First-principles data

compound	space group	case	theory	remark	result	measured
GaSb, doped with 10^16.1 cm⁻³ Zn, grown at 700 °C with anion share 0.2 and 10^−1 bar of hydrogen, annealed at 400 °C	-	-	VASP (PBEsol)	-	log10 p (cm^-3) 19.68; acceptor ionization energy EA 0.0105 eV; log10 of the solid solubility limit in atoms/cm³ 20.61; dopant chemical potential relative to saturation -1.20 eV	-
KFeO₂	I4̄2d, tetragonal	-	r2SCAN+U	-	calculated density 3.35 g/cm^3; energy relative to the most stable decomposition products 6 meV atom⁻¹	-
LaZnSn	P6̄m2, hexagonal	compare: structure	RPBE	-	GGA-RPBE atomic volume 27.52 Å^3/atom; RPBE formation energy -0.620 eV atom⁻¹	-
CaFe2Os2B4	P-4	-	PBE	-	cell volume per atom 11.7 Å^3/atom	-
gamma-Mg₂GeO₄	-	-	an optimally tuned hybrid (PBE-based)	-	tuned fraction of short-range exact exchange 31.7 %; quadratic spread of the Wannier function used to tune the functional 0.86 Å²	-
AsTeI	P3̄m1, trigonal	-	r2SCAN+rVV10	-	calculated density 5.68 g/cm^3; energy relative to the most stable decomposition products 9 meV atom⁻¹; E_coh 2.45 eV atom⁻¹	-
Ca₂Ni₅Ga	P3̄m1, trigonal	-	r2SCAN+rVV10	the magnetic order is undecided	magnetic moment per atom 0.14 μB/atom	-
MnSO₄	Cc, monoclinic	-	PBE	-	calculated density 2.28 g/cm^3; energy relative to the most stable decomposition products 7 meV atom⁻¹; E_coh 4.64 eV atom⁻¹	MnSO4 (α, Cmcm): density = 3.47 g/cm³ (X-ray density, from lattice constants)
Sc3SnC	Pm-3m	-	MS2	-	N(E) within ~0.2 eV of EF 0.487 states/eV per atom	-
MnPb₈O	P4/nmm, tetragonal	-	r2SCAN	-	magnetic moment per atom 0.00 μB/atom	-
AuAlO₂	I4̄m2, tetragonal	-	r2SCAN	-	hole effective mass in the lightest direction 0.81 m_0; energy separation between the highest and second-highest valence bands at the VBM k-point 1.41 eV; minimum CB to CB+1 separation ΔE_min around the CBM 3.10 eV; min[E_VB1(k) − E_VB2(k)] for the top two valence bands near the VBM (r2SCAN) 1.39 eV	-
LiMgPtSn	F4̄3m, cubic	-	r2SCAN+rVV10	-	calculated density 8.67 g/cm^3; energy relative to the most stable decomposition products -47 meV atom⁻¹; E_coh 3.96 eV atom⁻¹; electronic DOS g(EF) 0.26 per eV per atom	-
Fe2O3	C2	-	r2SCAN+U	-	saturation magnetic polarisation Js 0.00 T; energy gain of the FM state over the most stable alternative spin configuration -269.8 meV per magnetic atom	Fe2O3 (maghemite): saturation magnetisation = 0.54 T
Hf2TiCN2	P-3m1	-	PBEsol	-	calculated density 11.18 g/cm^3; average distance from each atom to its closest neighbor 2.211 angstrom; unit cell dimension a 3.157 angstrom; c-axis lattice parameter 7.659 angstrom; mean distance between the titanium site and the 6 closest atoms 2.170 angstrom	-
LuU₂Zr₂C₅	R3̄m, rhombohedral	-	r2SCAN	-	calculated density 10.23 g/cm^3; energy relative to the most stable decomposition products 17 meV atom⁻¹; E_coh 7.11 eV atom⁻¹; electronic DOS g(EF) 0.25 per eV per atom	-
SrAg₂ZrF₈	I4/mmm, tetragonal	-	r2SCAN	-	magnetic moment per atom 0.00 μB/atom	-
NaHF₂	R3̄m, rhombohedral	-	PET-OMAD-S (machine-learned potential)	without LO-TO splitting	top zone-centre optical mode 1715 cm⁻¹	highest zone-centre phonon = 1500 cm⁻¹ (A2u, HF2 asymmetric stretch, broad band, vibrational and neutron spectroscopy)
hexagonal diamond Si	-	-	rev-vdW-DF2	-	cell volume per atom 20.3 Å^3/atom	Si (Fd-3m): volume = 20.02 Å³/atom (298 K, diffraction)
B3 BeS	-	-	GW (G0W0 from PBE)	-	computed E_gap 4.40 eV	band gap = 5.5 eV
BaAl₂O₄	Ama2, orthorhombic	-	AFQMC on cohesion (with the RPA's size correction)	-	AFQMC atomization energy per atom 6.22 eV atom⁻¹; correlation share of E_coh 29 %	-
Cs2SnI2Br4	I4/mmm	-	r2SCAN+rVV10	-	ΔHf -1.32 eV atom⁻¹	-
Sr3Ga2Ge4O14	P321	-	r2SCAN	-	hydrostatic piezoelectric strain constant 0.0 pC/N; maximum shear piezoelectric coefficient 8.7 pC/N; maximum thickness-shear electromechanical coupling coefficient k² 3.5 %	-
CsSnI₃	C2/m, monoclinic	-	HSE06	-	computed E_gap 2.59 eV	-
AlSi₂O₅(OH)	P1̄, triclinic	gap: G0W0	the Bethe-Salpeter equation (on r2SCAN's bands)	-	BSE binding energy of the lowest singlet exciton 1.055 eV; E(first bright exciton) − E(S1) 0.000 meV; splitting between the lowest singlet and the first non-dark singlet 0.000 meV; total oscillator strength of the first bright excitonic transition 0.52 per nm³; lowest bright exciton oscillator strength for optimally polarised light 1.6 per nm³; singlet–triplet exchange splitting of the lowest exciton 272.7 meV	-